* MgPdPtAu (No. 47): DFT-r2SCAN stiffness coefficient c11 204 GPa, stiffness coefficient c12 136 GPa, stiffness coefficient c13 144 GPa, stiffness coefficient c22 202 GPa, stiffness coefficient c23 129 GPa, stiffness coefficient c33 198 GPa
* NiPSiO (No. 26), constrained to the MnPSiO lattice: PBEsol+DMFT max. long-lived d moment (PM state) 0.691 μB, largest equal-time local magnetic moment of any d shell 1.030 μB, quasiparticle mass renormalization 4.317
* Be2GeSiAs4 (I-4): HSE06 + spin-orbit coupling thermoelectric power of the undoped crystal at 600 K 19 μV/K, thermoelectric power of the undoped crystal at 900 K 76 μV/K
* La4PNTe2 (No. 10): r2SCAN+rVV10 real relative permittivity (n² − k²) at 633 nm 6.0, imaginary relative permittivity (2nk) at 633 nm 3.2
* Cd2TeS (P-4m2): r2SCAN+rVV10 average on-site force constant of Cd 84 N/m, average on-site force constant of Te 117 N/m, average on-site force constant of S 109 N/m
* Rb3GdBr6 (C2): r2SCAN+rVV10 electron effective mass mn* (density of states) 25 m_e, electron effective density of states (Nc) at 300 K 3.1e+21 cm⁻³, separation between the lowest conduction band and the next one of the same spin 0.05 eV, exchange splitting between the conduction band minima of the two spin channels 1.10 eV, mh 9.0 m_e, m*_DOS,h 10 m_e
* Fe2InO4 (No. 8): r2SCAN+U shifted to the HSE06 gap calculated E_onset − Eg 0.33 eV, photon energy hν at the 10 per micron onset of direct absorption 0.99 eV, coefficient of direct absorption for 589 nm light 2.2 per μm, ideal solar cell efficiency η (thickness L = 0.5 μm, direct absorption) 16.4 %
* NaTlPtO4 (Imma): DFT-r2SCAN hole effective mass along b 1.5 m_e, effective hole mass along the crystallographic c axis 1.6 m_e, hole mass along the a-axis 2.4 m_e
* Ti2P (No. 139): DFT-r2SCAN unscreened Drude ħω_p 3.75 eV, smallest eigenvalue of the unscreened plasma frequency tensor 2.48 eV, first (lowest) plasmon energy 19.21 eV, plasmonic quality factor −ε1/ε2 at 633 nm 0.27, solar absorptivity of the opaque material 42 %, daylight transmittance of a 10 nm film 30 %
* Sr2RhO4 (distrontium rhodate) (No. 142): DFT-r2SCAN mean phonon frequency 281 cm-1, equivalent Debye temperature for the first phonon frequency moment 540 K, largest phonon band gap 25 cm-1, vibrational energy at 0 K 52.3 meV per atom, specific heat capacity at constant volume cV (T = 298 K) 0.427 J/(g K); vs experiment: Debye temperature 440 K (roughly, from the low-temperature heat capacity, on a single crystal)
* AgTe (No. 62): DFT-PBE mean atomic volume 27.3 Å³ per atom; vs experiment: volume 25.74 Å³/atom (diffraction)
* BaAl2Ge2 (No. 139): DFT-r2SCAN unscreened Drude ħω_p 2.09 eV, smallest eigenvalue of the unscreened plasma frequency tensor 1.86 eV, first (lowest) plasmon energy 12.19 eV, solar absorptivity of the opaque material 58 %, daylight transmittance of a 10 nm film 26 %, width of the hyperbolic region 0.00 eV
* RhGaSe3, substitutional Zn impurity at the Ga site (ZnGa) in a sheet, sublattice concentration 1/4: DFT-r2SCAN energy of substitution 0.82 eV
* MgNbRh2 (No. 225): DFT-r2SCAN formation energy -0.54 eV atom⁻¹
* VRh (001) surface (No. 10), 13.0 Å thick film: DFT-r2SCAN electronic DOS in a window of about ±0.2 eV centered on the Fermi energy 0.945 states/eV per atom
* DyYS2Br2 (Pmm2): DFT-HSE06 (remark: 4f levels left out) calculated min. direct gap 3.80 eV